hexagonal CrH (space group P63/mmc) | SCAN | volume: 7.6 Å³/atom
Rb2 Se2 Te1 (space group Cmc21) | r2SCAN + spin-orbit coupling (remark: The undoped crystal's own electrons and holes change the coefficient by 10 μV/K or more up to 10¹⁹ per cm³ at 900 K, and the second set's often at heavier doping and lower temperature too. Those values hang on the gap, and on giving electrons and holes the same relaxation time. r2SCAN usually makes a gap too narrow. HSE06 gives these bands a gap of 1.41 eV) | σ/τ (undoped, 600 K): 0.00080 ×10¹⁸ per Ω m s | σ/τ (undoped, 900 K): 0.033 ×10¹⁸ per Ω m s
Y2MgNi2 (space group P4/mbm) | r2SCAN | Drude plasma frequency: 3.51 eV | rms electron group velocity at E_F: 3.72 ×10⁵ m/s | ρ_0 × λ: 15.9 ×10⁻¹⁶ Ω m² | minimum plasma frequency: 3.46 eV | largest intraband plasma frequency: 3.54 eV | electrical resistivity times electron mean free path (ρ·λ) for transport along the best axis: 14.4 ×10⁻¹⁶ Ω m²
Cu4ZnAl3 (space group Pmma) | r2SCAN | N(E_F): 0.19 per eV per atom
C9H11AlN2 (space group C2/m) | r2SCAN+rVV10 | volume: 9.6 Å³/atom [lab value: volume = 9.94 Å³/atom (100 K, diffraction)]
Fe8 Zn1 Zr3 (space group R3m), spins ferromagnetic | PBEsol | cell parameter a: 4.821 Å | c lattice constant: 23.65 Å | mass density: 8.224 g/cc | mean nearest-neighbour distance: 2.525 Å
Cl4 Cs2 Mg1 (space group Pnma), (101) face, outermost layer 2 Cl, subsurface Cs and Cl, from the bulk band edges | r2SCAN+rVV10 | surface ionization energy: 7.11 eV
Na4 O4 Ti1 (space group P-1) | r2SCAN | density of states effective mass for electrons: 0.63 m0 | effective density of states for electrons at T = 300 K: 1.2e+19 cm^-3 | energy difference between the first and second conduction bands: 0.98 eV | hole mass: 21 m0 | density of states effective mass of holes: 21 m0 | N_v at 300 K: 2.5e+21 cm^-3
O6 Sn1 Ti2 (space group P-31m), Ti_{i}, in the growth that favours it most | r2SCAN with HSE06 band edges (remark: further charges may be stable) | ΔE_f(q = +4) with the Fermi energy at the VBM: -11.04 eV | ΔE_f(q = +3) with the Fermi energy at the VBM: -7.76 eV
Mg3 P8 Si6 (space group P4332) | r2SCAN with HSE06 band edges | p-type doping limit above the VBM: 0.77 eV | E_C − E_F at the n-type dopability limit: 0.26 eV
Ca6 N1 S1 Sn2 (space group Fm-3m) | r2SCAN+rVV10 | average partial charge on calcium by Bader partitioning: 1.37 e | average partial charge on tin by Bader partitioning: -2.27 e | average partial charge on nitrogen by Bader partitioning: -2.06 e | average partial charge on sulfur by Bader partitioning: -1.61 e
Ba1 Ho2 O5 Pd1 (space group P4/mbm) | r2SCAN | mass density: 8.82 g/cc | signed distance to the hull of all other phases (positive above): 9 meV atom⁻¹